Simulation summary

mBEEF predicts that rhombohedral Zr2InN (space group #160) has a volume of 17.3 Å³/atom.

r²SCAN gives trigonal Fr2RuF6 (space group #164) a volume of 19.8 Å³/atom.

r²SCAN+rVV10 gives tetragonal WSi2O7 (space group #131) a volume of 16.1 Å³/atom.

r²SCAN+rVV10 predicts that Ca8As5I (space group I-4) has a volume of 26.0 Å³/atom.

GGA-PBEsol predicts that hexagonal EuPt5 (space group #191) has a volume of 18.0 Å³/atom.

r²SCAN predicts that Rh2PtCu2Al3 (space group Cmm2) has a volume of 13.4 Å³/atom.

r²SCAN+rVV10 predicts that monoclinic C5H12BaCl2O11P2 (space group #12) has a volume of 11.2 Å³/atom. Measurements on it find a volume of 11.50 Å³/atom (120 K, diffraction).

r²SCAN-L predicts that monoclinic AlInSi2O7 (space group #5) has a volume of 10.7 Å³/atom.

r²SCAN predicts that Sr2Mg5Si3 (space group P4mm) has a volume of 24.0 Å³/atom.

r²SCAN gives tetragonal Ca4AuSn3 (space group #123) a volume of 26.8 Å³/atom.

MACE-MPA-0 (machine-learned potential) gives tetragonal AgCu7 (space group #139) a volume of 12.8 Å³/atom.

r²SCAN predicts that monoclinic Na3Cd2RhO6 (space group #12) has a volume of 12.2 Å³/atom.

PET-OMat-S (machine-learned potential) predicts that orthorhombic Ba2PtSi (space group #38) has a volume of 31.8 Å³/atom.

r²SCAN+rVV10 predicts that Ca3In2As4 (space group C2/c) has a volume of 26.5 Å³/atom.

r²SCAN+rVV10 gives cubic VCu3 (space group #221) a volume of 12.4 Å³/atom.

r²SCAN+rVV10 predicts that rhombohedral CdPbBr6 (space group #148) has a volume of 30.2 Å³/atom.

r²SCAN predicts that tetragonal Li2PtIn (space group #129) has a volume of 16.2 Å³/atom.

optB88-vdW predicts that zinc-blende iridium mononitride has a volume of 12.6 Å³/atom.

GGA-PBEsol gives trigonal WMoSi4C6 (space group #156) a volume of 11.1 Å³/atom.

GGA-PBEsol predicts that Pb3SSe2 (space group I4/mmm) has a volume of 27.5 Å³/atom.

PET-OMat-S (machine-learned potential) gives Fe3GaN (space group Cmcm) (+0.5% biaxial strain in the (001) plane) a volume of 10.8 Å³/atom.

r²SCAN gives YSc4O (space group Cmcm) a volume of 21.0 Å³/atom.

HSE gives Mg8Al8AsO8N7 (space group P1) a volume of 11.7 Å³/atom.

PBE0 gives In7CrSi4F24 (space group P-43m) a volume of 17.2 Å³/atom.